Calculated properties

Mg2SbAs3 in No. 36 was studied in PET-OMat-S+D3(BJ) (machine-learned potential), where its lowest optical phonon at the zone centre (negative if imaginary) equals 34.01 cm⁻¹. Within PBEsol, Zr2PdSb3 in No. 115 (+3% biaxial strain parallel to (001), zero out-of-plane strain) is found to have a lowest optical phonon at the zone centre (negative if imaginary) of 55.90 cm⁻¹. MgZn3Se3Te in P3m1 was studied in MACE-MPA-0 (machine-learned potential), where its lowest optical phonon at the zone centre (negative if imaginary) equals 36.67 cm⁻¹. Within PBEsol, cubic double perovskite Ba2ScTaO6 is found to have a lowest optical phonon at the zone centre (negative if imaginary) of 84.76 cm⁻¹. Within rVV10, Au3Ga3S3Te2Se in No. 157 is found to have a lowest optical phonon at the zone centre (negative if imaginary) of 31.73 cm⁻¹. SrNbOsGa in No. 216 was studied in PBEsol, where its lowest optical phonon at the zone centre (negative if imaginary) equals 121.6 cm⁻¹. Na4ZnAs2 in R-3m (-2.4% biaxial strain in the (0001) plane, other dimensions held) was studied in r²SCAN, where its lowest optical phonon at the zone centre (negative if imaginary) equals 41.82 cm⁻¹. HfSiO4 in No. 141 (biaxially strained by +3% in the (001) plane) was studied in PBEsol, where its lowest optical phonon at the zone centre (negative if imaginary) equals 154.1 cm⁻¹, its mean lattice thermal conductivity at 300 K equals 13.96 W/(m K), its lattice thermal conductivity across the c axis at 300 K equals 12.20 W/(m K), its lattice thermal conductivity along the c axis at 300 K equals 17.48 W/(m K) and its mean lattice thermal conductivity at 300 K with a single isotope of each element equals 14.04 W/(m K). Measurements on unstrained HfSiO4 (I41/amd) find a thermal conductivity of 13.3 W/(m K) (polycrystal, 97.6% dense, 303 K, laser flash and hot disk) and a thermal conductivity of 11 W/(m K) (polycrystal, 295 K). Zr3TiBi2P2 in No. 156 was studied in PET-OMat-S (machine-learned potential), where its lowest optical phonon at the zone centre (negative if imaginary) equals 64.93 cm⁻¹. Within PET-OMat-S (machine-learned potential), Ba2GaAl in No. 160 is found to have a lowest optical phonon at the zone centre (negative if imaginary) of 48.41 cm⁻¹. Ta2MoO8 in No. 35 was studied in PBEsol, where its lowest optical phonon at the zone centre (negative if imaginary) equals -302.8 cm⁻¹, its mean electronic relative permittivity equals 6.146 and its long-wavelength refractive index (mean over directions) equals 2.479. Within PET-OMat-S (machine-learned potential), Ba3PtAu2As3 in No. 155 is found to have a lowest optical phonon at the zone centre (negative if imaginary) of 56.09 cm⁻¹. Within PBEsol, CaAg2 in No. 74 (biaxially strained by +3% in the (010) plane) is found to have a lowest optical phonon at the zone centre (negative if imaginary) of 58.26 cm⁻¹. Within HSE06, RbRhTe2 in No. 166 (constrained to the KRhTe2 lattice) is found to have a lowest optical phonon at the zone centre (negative if imaginary) of 70.89 cm⁻¹. BeMg4Se5 in I-4 was studied in MACE-MPA-0 (machine-learned potential), where its lowest optical phonon at the zone centre (negative if imaginary) equals 88.09 cm⁻¹. Within r2SCAN+D3(BJ), Sc2BiSbSe4Te2 in No. 8 is found to have a lowest optical phonon at the zone centre (negative if imaginary) of 48.01 cm⁻¹. Pd3Sb2 in Ibam was studied in MACE-MPA-0 (machine-learned potential), where its lowest optical phonon at the zone centre (negative if imaginary) equals 58.07 cm⁻¹. Within HSE06, EuLaZn3In in No. 156 is found to have a lowest optical phonon at the zone centre (negative if imaginary) of 56.95 cm⁻¹. Within r²SCAN, 2H-SiC in P63mc (-0.5% uniaxial strain along [11-20]) is found to have a lowest optical phonon at the zone centre (negative if imaginary) of 270.9 cm⁻¹, a mean lattice thermal conductivity at 300 K of 478.6 W/(m K), a lattice thermal conductivity across the c axis at 300 K of 504.8 W/(m K), a lattice thermal conductivity along the c axis at 300 K of 426.1 W/(m K) and a mean lattice thermal conductivity at 300 K with a single isotope of each element of 541.1 W/(m K). Measurements on unstrained SiC (4H, P63mc) find a thermal conductivity of 4.9 W/(cm K), or 490 W/(m K) (300 K) and a thermal conductivity of 345 W/(m K) (single crystal, along c, 300 K, semi-insulating). Measurements on unstrained SiC (6H, P63mc) find a thermal conductivity of 490 W/(m K) (single crystal, in the basal plane, 300 K, high purity). Within SOGGA, W2RuPt in No. 123 is found to have a lowest optical phonon at the zone centre (negative if imaginary) of 126.6 cm⁻¹. Within HSE12s, IrPdCuGa in No. 216 (under an applied pressure of 2.5 GPa) is found to have a lowest optical phonon at the zone centre (negative if imaginary) of 159.5 cm⁻¹. HfSnS2 in No. 166 was studied in HSE06, where its lowest optical phonon at the zone centre (negative if imaginary) equals 32.74 cm⁻¹. Within PET-OMAD-S (machine-learned potential), SrAuCuSi2 in No. 119 ([001] axis strained uniaxially by -1.6%) is found to have a lowest optical phonon at the zone centre (negative if imaginary) of 65.30 cm⁻¹. Within r²SCAN, RbSnH in No. 11 (constrained to the KSnH lattice) is found to have a lowest optical phonon at the zone centre (negative if imaginary) of 66.00 cm⁻¹. Cd3Hg3S2Se4 in No. 156 was studied in r²SCAN, where its lowest optical phonon at the zone centre (negative if imaginary) equals 17.22 cm⁻¹, its mean lattice thermal conductivity at 300 K equals 0.784 W/(m K), its lattice thermal conductivity across the c axis at 300 K equals 0.961 W/(m K) and its mean lattice thermal conductivity at 300 K with a single isotope of each element equals 0.791 W/(m K). Sr2Bi2O7 in No. 74 ([001] axis strained uniaxially by -2.4%) was studied in HSE06, where its lowest optical phonon at the zone centre (negative if imaginary) equals 52.79 cm⁻¹. gamma-TiAl in P4/mmm was studied in PET-MAD-S 1.6 (machine-learned potential), where its lowest optical phonon at the zone centre (negative if imaginary) equals 293.9 cm⁻¹. Within EAM (force field), TiCu2Al in No. 225 (biaxially strained by -0.8% in the (001) plane) is found to have a lowest optical phonon at the zone centre (negative if imaginary) of 150.7 cm⁻¹. Be3MgSeTe3 in No. 160 (uniaxial strain ∥ [0001]: -2.4%, transverse dimensions constant) was studied in GFN1-xTB (tight binding), where its lowest optical phonon at the zone centre (negative if imaginary) equals 47.07 cm⁻¹. Within PET-OMAD-S (machine-learned potential), KMgTeI in No. 156 is found to have a lowest optical phonon at the zone centre (negative if imaginary) of 37.16 cm⁻¹, a mean lattice thermal conductivity at 300 K of 0.866 W/(m K), a lattice thermal conductivity across the c axis at 300 K of 0.953 W/(m K), a lattice thermal conductivity along the c axis at 300 K of 0.693 W/(m K) and a mean lattice thermal conductivity at 300 K with a single isotope of each element of 0.873 W/(m K). LaRuNAs in P4/nmm was studied in PET-OMat-S (machine-learned potential), where its lowest optical phonon at the zone centre (negative if imaginary) equals 71.39 cm⁻¹. Be3Zn3SeTe5 in No. 156 was studied in PET-MAD-S 1.6 (machine-learned potential), where its lowest optical phonon at the zone centre (negative if imaginary) equals 32.88 cm⁻¹, its mean lattice thermal conductivity at 300 K equals 15.05 W/(m K), its lattice thermal conductivity across the c axis at 300 K equals 17.66 W/(m K), its lattice thermal conductivity along the c axis at 300 K equals 9.829 W/(m K) and its mean lattice thermal conductivity at 300 K with a single isotope of each element equals 15.97 W/(m K).